DFT results

PtSc6Se3S2 [C2/m] by r²SCAN => energy above hull 57 meV/atom, cohesive energy 5.43 eV/atom, states at Fermi level 0.52 per eV per atom, unenhanced Sommerfeld coefficient 14.6 mJ/(mol K²), density 5.40 g/cm³, formation energy with spin-orbit coupling -1.814 eV/atom
SnSiCo₆Ge₄ [P6/mmm, no. 191] by PBEsol+DMFT => electronic heat capacity coefficient γ 10.68 mJ/(mol K²)
BaIrSb₂ [R3̄m, no. 166] by r²SCAN+rVV10 => energy above hull 90 meV/atom, cohesive energy 4.55 eV/atom, states at Fermi level 0.33 per eV per atom, unenhanced Sommerfeld coefficient 3.12 mJ/(mol K²), density 8.83 g/cm³, formation energy with spin-orbit coupling -0.688 eV/atom
Rh₆IrAl [P4/mmm, no. 123] by r²SCAN => energy above hull 30 meV/atom, cohesive energy 5.69 eV/atom, states at Fermi level 0.76 per eV per atom, unenhanced Sommerfeld coefficient 14.32 mJ/(mol K²), density 12.62 g/cm³, formation energy with spin-orbit coupling -0.276 eV/atom
BiGaTi₂S₆ [P2₁/m, no. 11] by r²SCAN => energy above hull 64 meV/atom, cohesive energy 4.31 eV/atom, states at Fermi level 0.14 per eV per atom, unenhanced Sommerfeld coefficient 3.4 mJ/(mol K²), density 4.36 g/cm³, formation energy with spin-orbit coupling -1.058 eV/atom
B2 SmZn by r²SCAN => states at Fermi level 1.10 per eV per atom, unenhanced Sommerfeld coefficient 5.20 mJ/(mol K²), density 7.56 g/cm³, net moment without 4f moments 0.21 μB per formula unit
Pt₄NiGa [Cmmm, no. 65] by PBEsol+DMFT => electronic heat capacity coefficient γ 20.898 mJ/(mol K²)
ordered Ni₃As₀.₅P₀.₅ [Amm2, no. 38] by r²SCAN => energy above hull 76 meV/atom, cohesive energy 4.51 eV/atom, states at Fermi level 0.71 per eV per atom, unenhanced Sommerfeld coefficient 6.68 mJ/(mol K²), density 8.59 g/cm³
Cs₄RbTlBi₂ [P6̄m2, no. 187] by r²SCAN+rVV10 => energy above hull 84 meV/atom, cohesive energy 1.83 eV/atom, states at Fermi level 0.52 per eV per atom, unenhanced Sommerfeld coefficient 9.76 mJ/(mol K²), density 5.11 g/cm³, formation energy with spin-orbit coupling -0.432 eV/atom
Y₃PdZn₂ [P3̄m1, no. 164] by r²SCAN => energy above hull 9 meV/atom, cohesive energy 3.79 eV/atom, states at Fermi level 0.51 per eV per atom, unenhanced Sommerfeld coefficient 7.20 mJ/(mol K²), density 6.30 g/cm³
Ru₂AlSi [Fm3̄m, no. 225] by PBEsol+DMFT => electronic heat capacity coefficient γ 4.208 mJ/(mol K²)
1T-palladium diselenide (PdSe2) [P3̄m1, no. 164] by PBEsol+DMFT => electronic heat capacity coefficient γ 3.030 mJ/(mol K²)
γ-Ca2SiO4 [Pnma] by r²SCAN => vibrational entropy (50 K) 4.9 J/(mol K), vibrational entropy (100 K) 23.8 J/(mol K), vibrational entropy (200 K) 74.2 J/(mol K), vibrational entropy (298 K) 119.0 J/(mol K), vibrational entropy (600 K) 219.1 J/(mol K), vibrational entropy (1000 K) 302.4 J/(mol K); vs experimental value: standard entropy 120.5 J/(mol K) (298.15 K, evaluated compilation)
Au₅Sn with 2 of 4 Sn atoms replaced by Zn by r²SCAN => volume change on forming from the elements -2.23 %, heat of formation -0.0496 eV/atom, energy above competing phases 0.033 eV/atom
SrNi₄Ga₈ [I4/mmm, no. 139] by r²SCAN => energy above hull 114 meV/atom, cohesive energy 3.67 eV/atom, states at Fermi level 0.33 per eV per atom, unenhanced Sommerfeld coefficient 10.0 mJ/(mol K²), density 7.68 g/cm³
amorphous Zr53Si47 oxide by r²SCAN+rVV10 (remark: a learned potential made the glass) => vibrational entropy at 300 K 2.02 k_B per atom, zero-point energy 85.0 meV/atom